First-principles data

* anti-CdCl2-type Cs2O [R-3m], at 4.5 GPa: LDA hole mass (harmonic mean over directions) 0.971 m_e
* MgZn<sub>5</sub>O<sub>6</sub> [P3m1]: PBE hole mass (harmonic mean over directions) 0.591 m_e
* Ca<sub>2</sub>PCl [R-3m]: PBEsol hole mass (harmonic mean over directions) 0.692 m_e, shear modulus (Hill average) 23.74 GPa, Young's modulus (Hill average) 59.19 GPa, elastic constant C11 81.05 GPa, elastic constant C12 25.22 GPa
* wurtzite MgSe: LDA hole mass (harmonic mean over directions) 0.469 m_e
* MgHgSeTe [R3m]: PBE (remark: doubtful: the gap is so narrow that the bands may be inverted) hole mass (harmonic mean over directions) 0.076 m_e
* K7NaS4 [P-43m]: PBEsol (remark: doubtful) hole mass (harmonic mean over directions) 3.162 m_e
* ordered Al<sub>0.5</sub>Ga<sub>0.5</sub>N [R-3m], on the lattice of ScGaN2: WC hole mass (harmonic mean over directions) 0.755 m_e
* BeZnTe<sub>2</sub> [P3m1]: GLLB-SC hole mass (harmonic mean over directions) 0.334 m_e
* Au2BiSbS4 [Cc], +0.5% uniaxial strain along [001]: PBE hole mass (harmonic mean over directions) 0.669 m_e, energy relative to the unstrained cell 0.004 meV/atom, uniaxial stress, positive in tension 0.010 GPa
* Ge<sub>3</sub>SeTe<sub>2</sub> [C2/m]: BLYP (remark: doubtful) hole mass (harmonic mean over directions) 0.035 m_e
* Na<sub>6</sub>AsPS<sub>4</sub>Se<sub>4</sub> [P1]: LDA hole mass (harmonic mean over directions) 0.822 m_e
* wurtzite ZnS, -3% uniaxial strain along [0001], other dimensions held: PBEsol hole mass (harmonic mean over directions) 0.410 m_e, energy relative to the unstrained cell 8.778 meV/atom, uniaxial stress, positive in tension -4.712 GPa; vs experiment: unstrained ZnS (P63mc): hole mass 0.49 m_e (in the basal plane, top)
* TlYTe<sub>2</sub> [R-3m], on the lattice of KYTe2: r2SCAN hole mass (harmonic mean over directions) 0.206 m_e
* VCoSi [F-43m]: PBE hole mass (harmonic mean over directions) 0.658 m_e
* LuPO4 [P6222], on the lattice of CePO4: TPSS hole mass (harmonic mean over directions) 3.503 m_e
* MgBeZn2S4 [R3m], -2.4% uniaxial strain along [1-100]: PBEsol hole mass (harmonic mean over directions) 0.517 m_e